Simulation summary

tetragonal H4 I1 N1 (P4/nmm)
functional: HSE06+D3
lattice constant a: 6.124 Å
lattice constant c: 4.414 Å
density: 2.908 g/cm³
mean distance to the nearest neighbour: 1.293 Å
mean distance from I to its 4 nearest neighbours: 2.602 Å
observed: a = 4.315 Å (tetragonal CsCl type, below -42 C); H4 I1 N1 (Fm-3m): density 2.56 g/cm³ (288 to 298 K)

M'-type YTaO₄, biaxially strained by -2% in the (100) plane
functional: r2SCAN
lattice constant a: 5.180 Å
lattice constant b: 5.350 Å
lattice constant c: 5.199 Å
density: 7.740 g/cm³
mean distance to the nearest neighbour: 1.968 Å
shortest distance from Y to its first shell of neighbours: 2.277 Å
observed: YTaO4 (M' monoclinic, P2/c): density 7.55 g/cm³ (lightly doped phosphor); YTaO4 (P2/c): a = 5.11, c = 5.292 Å (XRD, on the paper's own axes)

Hf2Zr2RuRh3 (Pm), Amm2 order with 20% unlike pairs
functional: r2SCAN
lattice constant a: 3.285 Å
lattice constant b: 4.396 Å
lattice constant c: 9.958 Å
density: 11.11 g/cm³
mean distance to the nearest neighbour: 2.685 Å

Ti₂AlN MAX phase, biaxially strained by -1% in the (0001) plane
functional: r2SCAN
lattice constant a: 2.948 Å
lattice constant c: 13.69 Å
density: 4.407 g/cm³
mean distance to the nearest neighbour: 2.256 Å
shortest distance from Al to its first shell of neighbours: 2.819 Å
longest distance from Al to its first shell of neighbours: 2.948 Å
observed: unstrained Ti2AlN (P63/mmc): a = 2.999, c = 13.65 Å, density 4.3 g/cm³

trigonal Al1 Ga1 N2 (P3m1), at 6 GPa
functional: PBEsol
lattice constant a: 3.117 Å
lattice constant c: 5.045 Å
density: 4.880 g/cm³
mean distance to the nearest neighbour: 1.891 Å
shortest distance from Al to its first shell of neighbours: 1.880 Å
longest distance from Al to its first shell of neighbours: 1.887 Å

monoclinic C3 N4 Zr8 (C2/m)
functional: r2SCAN
lattice constant a: 9.270 Å
lattice constant b: 9.289 Å
lattice constant c: 6.560 Å

Nb3Ru5Ni4 (Pmmm), -2% biaxial strain in the (100) plane
functional: r2SCAN
lattice constant a: 3.879 Å
lattice constant b: 3.754 Å
lattice constant c: 10.86 Å
density: 10.70 g/cm³
mean distance to the nearest neighbour: 2.599 Å
shortest distance from Nb to its first shell of neighbours: 2.584 Å

tetragonal Ca6 F1 N1 Sn2 (I4/mmm), Ge incorporated on the Sn sublattice (Ge_Sn), 1/6 substitution
functional: r2SCAN
lattice constant a: 6.890 Å
lattice constant c: 9.742 Å
mean distance from the doped site to its 12 nearest neighbours: 3.420 Å
change in volume per atom: -1.148 %

Ga4 S2 Se1 Te1, two-dimensional structure
functional: PBEsol
lattice constant a: 3.754 Å
lattice constant b: 6.458 Å
mean distance to the nearest neighbour: 2.407 Å
height between the outermost atoms: 5.037 Å
shortest distance from Te to its first shell of neighbours: 2.611 Å
longest distance from Te to its first shell of neighbours: 2.629 Å

GaSe, As substituting for Se in a sheet, 1 in 18
functional: r2SCAN
lattice constant a: 3.785 Å
height between the outermost atoms: 4.758 Å
mean distance from the doped site to its 3 nearest neighbours: 2.405 Å
change in area per atom: 0.866 %

perovskite KZnF₃ (Pm3̄m)
functional: B3LYP
lattice constant a: 4.106 Å
observed: a = 4.055 Å

hexagonal Al3 Sc3 Si2 Zn1 (P6̄2m)
functional: r2SCAN
lattice constant a: 6.733 Å
lattice constant c: 3.927 Å
density: 3.634 g/cm³
mean distance to the nearest neighbour: 2.621 Å

Na2Be4(B2O5)(BO3)2 (P1)
functional: AM05
lattice constant a: 8.867 Å
lattice constant b: 12.871 Å
lattice constant c: 15.315 Å
cell angle α: 89.98 degrees
cell angle β: 89.97 degrees
cell angle γ: 69.80 degrees

tetragonal Ca1 N1 Ni1 (P4₂/mmc)
functional: r2SCAN
lattice constant a: 3.524 Å
lattice constant c: 7.050 Å
density: 4.277 g/cm³
mean distance to the nearest neighbour: 2.006 Å
observed: a = 3.581, c = 7.01 Å

Fr2MnI2Cl4 (I4/mmm), +0.5% biaxial strain in the (001) plane
functional: r2SCAN
lattice constant a: 8.168 Å
lattice constant c: 9.439 Å
density: 4.728 g/cm³
mean distance to the nearest neighbour: 2.723 Å
shortest distance from Mn to its first shell of neighbours: 2.281 Å
longest distance from Mn to its first shell of neighbours: 2.281 Å

cubic Co2 Mn1 Sn1 (Fm3̄m)
functional: OFR2
lattice constant a: 5.912 Å
observed: a = 6.01 Å (diffraction)